According to r2SCAN, C6H16I2N2Pd (space group C2/c) (at 4 gigapascals) has a conduction-band effective mass of 1.02 m_e. At the r2SCAN level, ZrNbAs (space group I4/mmm) shows a real part of the dielectric function at 633 nm of -0.51 and an imaginary dielectric function ε2(633 nm) of 23. At the r2SCAN level, RhPdSb4 (space group P21/c) shows a Rh 4d electron count per atom (filled states) of 8.4, a centre of gravity of the occupied Rh 4d states with respect to the Fermi energy of -2.52 eV, a Pd 4d electron count per atom (filled states) of 9.2, a centre of gravity of the occupied Pd 4d states with respect to the Fermi energy of -3.48 eV, a Sb 5s electron count per atom (filled states) of 1.7 and a centre of gravity of the occupied Sb 5s states with respect to the Fermi energy of -9.08 eV. According to HSE12s, Ni6Ge2Si (space group P-62m) has a calculated band gap Eg of 0.00 eV. At the r²SCAN+rVV10 with HSE06 band edges level, Sn_i in chalcopyrite MgSnSb2 (at the chemical potential limit most favorable to the defect) (remark: further charges may be stable) shows a ΔEf(q = +2) with the Fermi energy at the VBM of 0.87 eV, a ΔEf(q = +1) with the Fermi energy at the VBM of 1.37 eV and a ΔEf(q = 0) with the Fermi energy at the VBM of 2.02 eV. At the revTPSS level, 1T-VSe2 (space group P-3m1) shows a V/N of 20.1 A^3/atom. At the r²SCAN+rVV10 level, Mg2Sn2As3P (space group C2) shows an E above hull of 2 meV/atom, an E_coh per atom of 3.31 eV atom⁻¹, a theoretical density of 4.21 g/cm^3 and a spin-orbit-corrected formation energy per atom of -0.400 eV atom⁻¹. At the r2SCAN level, HfTa2Fe3Sb3 (space group Imm2) (wavelength: 827, thickness: 10) shows a b* value of -2, a C* value in CIELAB colour space of 3, a solar-weighted absorptance of a planar surface of 56 %, a T_vis (daylight, 10 nm thick film) of 19 %, a spectral width of the hyperbolic region of 0.00 eV and an absolute reflectance anisotropy between polarizations at 827 nm of 3 points. At the r2SCAN level, MgRuO4 (space group P21/c) shows a mean on-site interatomic force constant (IFC) for Mg of 154 N/m, a mean on-site interatomic force constant (IFC) for Ru of 524 N/m and a mean on-site interatomic force constant (IFC) for O of 215 N/m. According to r²SCAN+rVV10, LaSn2Bi2 (space group Cmcm) has a DOS at EF with SOC of 0.56 per eV per atom. According to r2SCAN, Nb4VS8 (space group P63/mmc) has a plasma frequency of 1.91 eV, a square root of the mean-square Fermi velocity of 2.59 ×10⁵ m/s, a product of resistivity and mean free path of 37.4 ×10⁻¹⁶ Ω m², a ħω_p,min of 1.01 eV, a largest principal plasma frequency of 2.22 eV and a ρ × λ (best axis) of 28.4 ×10⁻¹⁶ Ω m². According to r2SCAN, AgZn3 (space group Pmm2) has a shear modulus G of 45.5 GPa, a Young modulus of 119 GPa, a Poisson's ratio of 0.30, a theoretical density of 8.50 g/cm^3, a bulk modulus (K) of 101 GPa and a Ranganathan–Ostoja-Starzewski anisotropy index of 0.10. According to r²SCAN+rVV10, C15H16Br2Cl2O4V (space group P2/c) has a shortest H–C bond length of 1.08 angstrom, a shortest C–O bond length of 1.21 angstrom, a closest C–C contact distance of 1.40 angstrom, a shortest C–Cl bond length of 1.78 angstrom, a shortest V–C bond length of 2.29 angstrom and a shortest V–Br bond length of 2.54 angstrom. According to r²SCAN and r²SCAN+rVV10, Ba2SnS4 (space group Ama2) (remark: signs depend on the cell's orientation) has an ionic contribution to the electro-optic coefficient r42 of 0.66 pm/V, an ionic contribution to the electro-optic coefficient r13 of -0.81 pm/V, an ionic contribution to the electro-optic coefficient r23 of 0.26 pm/V, an ionic contribution to the electro-optic coefficient r51 of -0.27 pm/V and an ionic contribution to the electro-optic coefficient r33 of 0.70 pm/V. According to HSE06, Ag3ZrCl8 (space group C222) has a highest Ag on-site moment magnitude within atom-centered spheres of 0.15 Bohr magnetons and a highest Cl on-site moment magnitude within atom-centered spheres of 0.14 Bohr magnetons. At the PET-OMATPES (a learned potential that was trained on r²SCAN), at its own relaxed structure and not DFT's level, B2 NiAl (space group Pm-3m) shows a V/N of 11.7 A^3/atom. Experiment gives NiAl (Pm-3m) a volume of 11.96 Å³/atom (diffraction).